{"compound": "Sn13Fe4Ca3", "space_group": "#223", "system": "double counting: fixed, bands: pbesol, kelvin: 600", "method": "PBEsol+DMFT at 600 K with a fixed double counting", "magnetic-ion contribution to the states at the poorer edge of the DMFT gap (0 if there is no gap or a wide band sets it) [%]": 0.00}
{"compound": "Nb6Mg3O11", "space_group": "#164", "system": "substitutional Lu impurity at the Mg site (6-fold site), substituted fraction x = 1/6", "method": "r²SCAN", "remark": "doubtful", "substitution energy E_sub [eV]": -0.5}
{"compound": "Mn15KS15Cl", "space_group": "#8", "method": "r²SCAN", "density ρ [g/cm3]": 3.23, "energy relative to competing phases [meV atom⁻¹]": 64, "cohesive energy per atom [eV/atom]": 4.09}
{"compound": "WO8P2", "space_group": "#12", "system": "Cu interstitial", "method": "r²SCAN+rVV10 with HSE06 band edges", "remark": "further charges may be stable", "E_ZPL (electron capture, initial charge +2) [eV]": 1.89, "lattice reorganization energy λ (e⁻ capture, initial q = +2) [eV]": 0.61, "average phonon energy for electron capture in charge state +2 [meV]": 84, "Huang–Rhys factor (lower bound) for electron capture in the +2 charge state": 7.3, "classical ΔE_b for nonradiative electron capture at charge +2 [eV]": 0.67, "luminescence peak if a centre of charge +2 captures an electron radiatively [eV]": 1.28}
{"compound": "SnNb2C MAX phase", "method": "r²SCAN+D3", "polycrystalline shear modulus G [GPa]": 88.0, "E_iso [GPa]": 227, "orientation-averaged Poisson's ratio": 0.288, "c11 [GPa]": 272, "c12 [GPa]": 108, "c13 [GPa]": 142, "measured": "Young's modulus 216 GPa (211 MAX phase)"}
{"compound": "YB2 on 4H-SiC(000-1)", "method": "r²SCAN", "specific interface energy γ_i [J m⁻²]": 1.74}
{"compound": "BaPdS2O8", "space_group": "#12", "method": "r²SCAN", "highest infrared-active longitudinal optical mode frequency [cm⁻¹]": 1288}
{"compound": "GaFe3Ge2", "space_group": "#191", "method": "r²SCAN", "density of states at the Fermi energy [per eV per atom]": 0.30}
{"compound": "SnPt", "space_group": "#62", "method": "r²SCAN", "atomic volume [Å^3/atom]": 20, "measured": "SnPt (P63/mmc): volume 19.78 Å³/atom (diffraction)"}
{"compound": "Mo2KO2Cl7", "space_group": "#15", "method": "r²SCAN+U+rVV10", "E_form [eV/atom]": -1.5}
{"compound": "Al8P4As3Sb", "space_group": "#156", "system": "under uniaxial strain of -1.5% in the [11-20] direction", "method": "r²SCAN", "remark": "without LO-TO splitting", "top zone-centre optical mode [cm⁻¹]": 468}
{"compound": "FeHfSi", "space_group": "#189", "system": "double counting: fixed, kelvin: 600", "method": "r²SCAN+DMFT at 600 K with a fixed double counting", "magnetic-ion contribution to the states at the poorer edge of the DMFT gap (0 if there is no gap or a wide band sets it) [%]": 0.00}
{"compound": "α-Si3N4", "space_group": "P31c", "system": "interstitial As", "method": "HSE", "remark": "further charges may be stable", "(0/-) thermodynamic transition level above the valence band edge [eV]": 3.41, "(0/-) thermodynamic transition level below the conduction band edge [eV]": 2.72, "(-/2-) thermodynamic transition level above the valence band edge [eV]": 4.96, "(-/2-) thermodynamic transition level below the conduction band edge [eV]": 1.17, "(2-/3-) thermodynamic transition level above the valence band edge [eV]": 5.10, "(2-/3-) thermodynamic transition level below the conduction band edge [eV]": 1.03}
{"compound": "GdLiCl4 (112)", "space_group": "#88", "system": "half a plane of Cl termination above Cl, half a plane of Cl and Cl", "method": "r²SCAN", "energy of occupied surface states above the valence band maximum [eV]": 0.48, "isotropic surface stress f (tensile positive) [N/m]": 0.8}
{"compound": "GaInGeF6", "space_group": "#156", "method": "r²SCAN+rVV10", "Ga NQCC (absolute value) [MHz]": 13.3, "highest nuclear quadrupole resonance frequency of gallium [MHz]": 6.65, "EFG V_zz (Ge) [×10²¹ V/m²]": -12.2, "quadrupole asymmetry parameter for germanium": 0.00, "Ge NQCC (absolute value) [MHz]": 58.0, "highest nuclear quadrupole resonance frequency of germanium [MHz]": 9.66}
{"compound": "BiAgLa2", "space_group": "#123", "method": "r²SCAN+rVV10", "unscreened plasma energy of the conduction electrons [eV]": 3.34, "minimum principal-axis bare plasma energy ħω_p,min [eV]": 3.19, "lowest-energy plasmon [eV]": 11.93, "solar absorptance of an opaque sample [%]": 49, "luminous transmittance T_lum for a 10 nm thin film [%]": 34, "width of the energy range where the principal components of Re ε differ in sign [eV]": 0.00}
{"compound": "ZnMoVTi", "space_group": "#99", "method": "r²SCAN", "modulus of rigidity (G) [GPa]": 49.1, "elastic modulus [GPa]": 133, "Poisson's ratio σ": 0.35, "density ρ [g/cm3]": 7.28, "bulk modulus under hydrostatic loading [GPa]": 151, "elastic anisotropy (universal index)": 0.20}
{"compound": "Ru2Al7", "space_group": "P-31m", "method": "GGA-PBEsol", "lowest Γ-point phonon frequency excluding acoustic modes (imaginary reported as negative) [cm⁻¹]": 142.6, "phonon-limited electrical resistivity ρ_c at 300 K [micro-ohm cm]": 19.43, "electron mean free path λ (300 K) [nm]": 5.925}
{"compound": "CeSnO4", "space_group": "P4/mmm", "system": "1 + 1 superlattice", "method": "HSE", "atomic volume [Å^3/atom]": 12}
{"compound": "FeMn2V", "space_group": "#216", "method": "r²SCAN", "distance between nearest manganese atoms [Å]": 2.61, "V–Fe nearest-neighbor distance [Å]": 2.61, "V–Mn nearest-neighbor distance [Å]": 2.61}
{"compound": "C4H10ClN", "space_group": "Pnma", "method": "r²SCAN+rVV10", "atomic volume [Å^3/atom]": 9, "measured": "volume 9.74 Å³/atom (200 K, diffraction)"}
{"compound": "GaMnGd3S7", "space_group": "#173", "system": "600 K", "method": "r²SCAN", "κ_L along a [W/mK]": 0.84, "lattice thermal conductivity κ_l in the b direction [W/mK]": 0.84, "κ_ph ∥ c [W/mK]": 1.2}
{"compound": "AlInZnTe3Se", "space_group": "#1", "system": "hole carriers", "method": "r²SCAN + SOC", "maximum power factor per unit relaxation time (PF/τ) at 300 K [×10¹⁰ W/(m K² s)]": 11, "maximum power factor per unit relaxation time (PF/τ) at 600 K [×10¹⁰ W/(m K² s)]": 32, "maximum power factor per unit relaxation time (PF/τ) at 900 K [×10¹⁰ W/(m K² s)]": 51}
{"compound": "CoFe14Mn", "space_group": "#65", "method": "r²SCAN + SOC", "Co orbital moment for magnetization along the c axis [μ_B]": 0.066}
{"compound": "Ag2Ba2S2Se", "space_group": "#12", "method": "GGA-PBEsol", "lowest Γ-point phonon frequency excluding acoustic modes (imaginary reported as negative) [cm⁻¹]": 54.68}
{"compound": "Sn3Mn3Te2O16", "space_group": "#8", "method": "r²SCAN+U", "11 component of the elastic stiffness tensor in Voigt notation [GPa]": 187, "12 component of the elastic stiffness tensor in Voigt notation [GPa]": 73.6, "13 component of the elastic stiffness tensor in Voigt notation [GPa]": 73.3, "22 component of the elastic stiffness tensor in Voigt notation [GPa]": 232, "23 component of the elastic stiffness tensor in Voigt notation [GPa]": 75.1, "33 component of the elastic stiffness tensor in Voigt notation [GPa]": 177}
{"compound": "K2Na2Eu4Nb2O13", "space_group": "C2/c", "method": "r²SCAN", "total magnetic moment per atom [μ_B/atom]": 1.0}
{"compound": "Pt6NiMo", "space_group": "#12", "method": "r²SCAN", "Mo–Pt nearest-neighbor distance [Å]": 2.72, "distance between nearest platinum atoms [Å]": 2.73, "Ni–Pt nearest-neighbor distance [Å]": 2.74}
{"compound": "SrBr2", "space_group": "Pnma", "system": "(001) surface, ending in half a plane of Br over Sr, half a plane of Br and 2 Br, from the bulk band edges", "method": "HSE", "valence band maximum below the vacuum level [eV]": 8.6}
{"compound": "Be4ReV (111)", "space_group": "#216", "method": "r²SCAN", "E_surf [J m⁻²]": 3.0}
{"compound": "RhSbS4", "space_group": "#12", "system": "600 K", "method": "r²SCAN+rVV10", "100 × F_cubic/F_harmonic at classical thermal displacements": 19, "percentage contribution of four-phonon processes to the scattering of heat-carrying phonons": 7, "percentage contribution of tunneling to thermal conductivity": 1}
{"compound": "Mo2MgO7", "space_group": "#14", "system": "300 K", "method": "r²SCAN", "volumetric specific heat at constant volume [MJ/(m³ K)]": 1.91}